Computed values

- TeSe in P3₂21, No. 154: an optimally tuned hybrid (PBE-based, with a spin-orbit correction) calculated Eg^dir − Eg (optimally tuned hybrid) 0.04 eV
- NaZnSb in P4/nmm: PET-MAD-S 1.6 (machine-learned potential) cell volume per atom 24.1 A^3/atom; vs expt.: volume 24.61 Å³/atom (diffraction)
- hexagonal Ge₂Sb₂Te₅, ε_biax = -1.6% in the (0001) plane: rVV10 cell volume per atom 31.1 A^3/atom
- NaCl-type NaBr, ε_biax = -1.5% in the (110) plane: PBEsol cell volume per atom 25.6 A^3/atom; vs expt.: unstrained NaBr (Fm-3m): volume 26.64 Å³/atom (diffraction)